First-principles data

Task: estimate the DFT-HSE06 result for monoclinic Rb2ZrTe3 (P2_1/c).
Answer: calculated E_gap 0.77 eV

Q: What does r2SCAN+SOC give for the (001) facet of monoclinic Ba3Au2Ge4 (C2/m) (9.0 Å thick film)?
A: The calculated E_gap is 0.00 eV.

Q: What does DFT-HSE06 give for Pb2TeI2 (R-3m)?
A: The calculated E_gap is 2.01 eV.

Q: What does DFT-HSE06 give for monoclinic Sr6Bi2AsN (P2_1/c)?
A: The calculated E_gap is 1.00 eV.

Task: estimate the DFT-r2SCAN result for tetragonal Ag8In (I4/mmm).
Answer: calculated E_gap 0.00 eV

Q: What does DFT-HSE06 give for trigonal Ba3SrTaNbO9 (P3m1) (+3% biaxial strain in (0001), no Poisson relaxation)?
A: The calculated E_gap is 4.53 eV.

Task: estimate the DFT-PBEsol result for hexagonal AuRh (P-6m2) (fixed IrRh cell).
Answer: calculated E_gap 0.00 eV

Task: estimate the DFT-r2SCAN result for trigonal ScPaGeO6 (P-31c).
Answer: calculated E_gap 3.24 eV

Task: estimate the r2SCAN+rVV10 result for orthorhombic Al6(C3H8N6)F20·2H2O (Fmm2).
Answer: calculated E_gap 4.78 eV

Q: What does DFT-HSE06 give for orthorhombic VFe4Ga (Cmmm)?
A: The calculated E_gap is 0.00 eV.

Task: estimate the DFT-HSE06 result for hexagonal Sr3TaN3 (P6_3/m).
Answer: calculated E_gap 1.47 eV

Task: estimate the DFT-r2SCAN result for CaNi4O8 (R-3m) (-1% uniaxial strain along [0001]) (remark: doubtful: the gap is so narrow that the bands may be crossed or inverted).
Answer: calculated E_gap 0.11 eV

Task: estimate the HSE06+D3 result for monoclinic C8H20AuF6N4P (C2/m) (under an applied pressure of 4 GPa).
Answer: calculated E_gap 4.60 eV

Q: What does r2SCAN+D3(BJ) give for kawazulite (Bi2Te2Se)?
A: The calculated E_gap is 0.55 eV.
In the lab, it shows a band gap of 0.3 eV (kawazulite, rhombohedral tetradymite-type, single crystal, 295 K, infrared reflectance with Kramers-Kronig analysis).

Task: estimate the RS-DDH result for monoclinic In3AsS3 (Cm) (+4.5% uniaxial deformation along [001], cell otherwise fixed).
Answer: calculated E_gap 0.93 eV

Q: What does DFT-HSE06 give for tetragonal Tl3Cu2Br7 (I4/mmm)?
A: The calculated E_gap is 0.00 eV.

Task: estimate the DFT-r2SCAN result for monoclinic Y4Ru2In5 (P2/m).
Answer: calculated E_gap 0.00 eV

Task: estimate the DFT-HSE06 result for monoclinic Eu(CO3)F (C2).
Answer: calculated E_gap 2.25 eV

Task: estimate the DFT-HSE06 result for monoclinic C9H8N4 (P2_1).
Answer: calculated E_gap 2.86 eV

Q: What does BEEF-vdW give for the (001) facet of orthorhombic Ti2IrRh (Cmcm) (4.3 Å thick film)?
A: The calculated E_gap is 0.00 eV.

Q: What does r2SCAN0+SOC give for Zn4SSe2Te (I-42m) (-3% uniaxial strain along [001])?
A: The calculated E_gap is 3.23 eV.

Q: What does DFT-HSE06 give for orthorhombic NaCeP2O7 (Pnma)?
A: The calculated E_gap is 4.72 eV.

Task: estimate the DFT-HSE06 result for monoclinic AgInAl4Te8 (C2).
Answer: calculated E_gap 1.21 eV

Q: What does DFT-HSE06 give for triclinic Li2SrBr4 (P-1)?
A: The calculated E_gap is 5.74 eV.

Q: What does DFT-HSE06 give for RaMoN3 (C2/m)?
A: The calculated E_gap is 1.24 eV.

Q: What does DFT-HSE06 give for monoclinic Na2UTe2O10 (C2/m)?
A: The calculated E_gap is 3.94 eV.

Task: estimate the r2SCAN+rVV10 result for LaCoO3 (R-3c).
Answer: calculated E_gap 0.48 eV
In the lab, LaCoO3 (R-3c) shows a band gap of 0.5 eV (perovskite, low-spin state, t2g to eg gap).

Q: What does r2SCAN+U give for rhombohedral NiPtRhIrO6 (R3)?
A: The calculated E_gap is 0.98 eV.

Task: estimate the DFT-PBEsol result for tetragonal La5Si2HI (I4/mcm).
Answer: calculated E_gap 0.00 eV

Q: What does r2SCAN+rVV10 give for cubic Cs2KYbBr6 (Fm-3m)?
A: The calculated E_gap is 0.43 eV.

Task: estimate the DFT-r2SCAN result for La2NiPtN (P21/m).
Answer: calculated E_gap 0.00 eV

Task: estimate the DFT-HSE06 result for monoclinic ZnTi5N6 (C2/m).
Answer: calculated E_gap 0.00 eV